First ionization potential
- I: 10.45 eV
- Xe: 12.13 eV
- Cs: 3.89 eV
- Ba: 5.21 eV
- La: 5.58 eV
- Ce: 5.54 eV